Calculations on ordered VSi0.75Ge0.25 [R3] with HSE06 yield a theoretical bandgap energy of 0.0 eV.

With HSE06, we obtain for AgTaO3 [R-3] a theoretical bandgap energy of 4.0 eV.

With DD-r2SCANH, we obtain for tetragonal PbTiO3 [P4mm] (-1% [100] uniaxial strain) a theoretical bandgap energy of 3.4 eV.

Calculations on Sr3MnTi2O9 [P-3m1] with HSE06 yield a theoretical bandgap energy of 3.3 eV.

With HSE06, we obtain for Cs9InO4 [I4/mcm] a theoretical bandgap energy of 0.0 eV.

With PBEsol, we obtain for SrZnBiH [P3m1] a theoretical bandgap energy of 0.5 eV.

Calculations on PtSCl2 [P-1] (biaxially strained by -2.4% in the (100) plane) with DD-RSH-CAM yield a theoretical bandgap energy of 3.5 eV.

With HSE06, we obtain for PdNpCl6 [C2/m] a theoretical bandgap energy of 2.6 eV.

With an optimally tuned hybrid with r2SCAN's spin-orbit coupling, we obtain for Ba16Sn7CS32 [P1] a theoretical bandgap energy of 3.6 eV.

With PBEsol, we obtain for a (110) thin film of Y3ZnGa2 (about 10 Å thick, with aluminum in place of the outermost gallium) a theoretical bandgap energy of 0.0 eV.

Calculations on TlInSeCl6 [I-4] with evGW@r2SCAN yield a theoretical bandgap energy of 4.2 eV.

Calculations on a random alloy of Fe1.5Rh0.5O3 [R-3c] with HSE06 yield a theoretical bandgap energy of 2.3 eV.

Calculations on the (11-20) surface of Zn4S3Te [R3m] (9.8 Å film) with HSE12s+SOC yield a theoretical bandgap energy of 2.4 eV.

With HSE06, we obtain for NiP2O7 [P-1] a theoretical bandgap energy of 2.0 eV.

Experiment gives unstrained FeAl (Pm-3m) a band gap of 0 eV (metallic, no gap). With HSE06, we obtain for FeAl [Pm-3m] (biaxially strained by +0.8% in the (111) plane) a theoretical bandgap energy of 0.0 eV.

With HISS, we obtain for AgAl4 [R-3m] (-3.6% [1-100] uniaxial strain) a theoretical bandgap energy of 0.0 eV.

Measurements on LaPO4 (P21/c) find an optical gap of 8.0 eV (host exciton creation energy near 10 K). With r2SCAN, we obtain for LaPO4 [P213] a theoretical bandgap energy of 5.1 eV.

Calculations on the (010) surface of V3WRu2 [Cmmm] (19.1 Å film) with HSEsol yield a theoretical bandgap energy of 0.0 eV.

Calculations on Cu2AgAl3O6 [C2/m] with vdW-DF-cx yield a theoretical bandgap energy of 1.8 eV.

With r2SCAN, we obtain for KPtIO6 [P312] a theoretical bandgap energy of 2.6 eV.

Calculations on CsTl2NbF8 [P2/m] with HSE06 yield a theoretical bandgap energy of 3.8 eV.

With HSE06, we obtain for Li4(OH)3Cl [P21/m] a theoretical bandgap energy of 6.5 eV.

With MVS, we obtain for GaBN2 [P3m1] (+2% biaxial strain in the (0001) plane) a theoretical bandgap energy of 4.0 eV.

With HSE06, we obtain for C9H7NS [P212121] a theoretical bandgap energy of 3.7 eV.

Calculations on TiRhPtCu [Pmmm] (at 1.5 GPa) with r2SCAN+D3(BJ)-ATM yield a theoretical bandgap energy of 0.0 eV.

Calculations on SrTcN3 [C2/c] with G0W0 with spin-orbit coupling yield a theoretical bandgap energy of 2.8 eV.

With HSE06, we obtain for CsK2Cu2Cl7 [I4/mmm] a theoretical bandgap energy of 0.3 eV.

With HSE06, we obtain for CrSn2F11 [Iba2] a theoretical bandgap energy of 4.3 eV.

With MS-PBEl, we obtain for Er2BiTe [R-3m] a theoretical bandgap energy of 0.0 eV.

Calculations on LuAlO3 [P63/mmc] with HSE06 yield a theoretical bandgap energy of 5.3 eV.

With HSE06, we obtain for TlSnAsF6 [P3] a theoretical bandgap energy of 4.3 eV.

With r2SCAN+rVV10, we obtain for Na3Sc3TeSe8 [R-3m] a theoretical bandgap energy of 1.6 eV.